First-principles data

Task: estimate the r2SCAN result for the Ca-Ru-Ga compound CaRuGa in P4/nmm.
Answer: volume 21.4 Å³ per atom

Q: What does r2SCAN give for HoNiB4 (holmium nickel boride) in I4/mmm?
A: The volume is 9.9 Å³ per atom.

Q: What does HSE06 give for Pb4S3Se2Sn in Imm2?
A: The volume is 27.3 Å³ per atom.

Task: estimate the rev-vdW-DF2 result for Al2Br2SSe in Pm.
Answer: volume 26.1 Å³ per atom

Task: estimate the r2SCAN result for the Ti-Ir-In compound Ti4Ir5In in P4/mmm.
Answer: volume 15.4 Å³ per atom

As measured, Na3Fe(NH3)(CN)5·7H2O (P-1) has a volume of 10.20 Å³/atom (diffraction).
Task: estimate the r2SCAN+rVV10 result for Na3Fe(NH3)(CN)5·7H2O in P-1.
Answer: volume 9.6 Å³ per atom

Q: What does LDA give for double perovskite Sr2AlTaO6 in Fm-3m (+1.2% uniaxial strain along [001])?
A: The volume is 11.5 Å³ per atom.

Q: What does r2SCAN+rVV10 give for La3NTe3 in C2/m?
A: The volume is 31.5 Å³ per atom.

Q: What does r2SCAN+rVV10 give for Sr24RuSi8O7 in P-1?
A: The volume is 26.2 Å³ per atom.

Task: estimate the r2SCAN+rVV10 result for GaAl3P4 (gallium aluminum phosphide) in P21/c.
Answer: volume 20.7 Å³ per atom

Task: estimate the PET-OMat-S (machine-learned potential) result for CrO6SbSr2 in C2/m.
Answer: volume 12.8 Å³ per atom

Task: estimate the r2SCAN+rVV10 result for Y2Mg2Ru in I4/mmm.
Answer: volume 23.6 Å³ per atom

Q: What does r2SCAN give for TiNi4Si2 in P42/mnm?
A: The volume is 11.9 Å³ per atom.

Task: estimate the MACE-MPA-0 (machine-learned potential) result for the Hf-Rh-Pt compound Hf2RhPt3 in P4mm.
Answer: volume 17.3 Å³ per atom

Q: What does SCAN+rVV10 give for As2Ga3InSb2 in P3m1?
A: The volume is 26.8 Å³ per atom.

Q: What does r2SCAN give for SnGe (tin germanide) in P-6m2?
A: The volume is 28.8 Å³ per atom.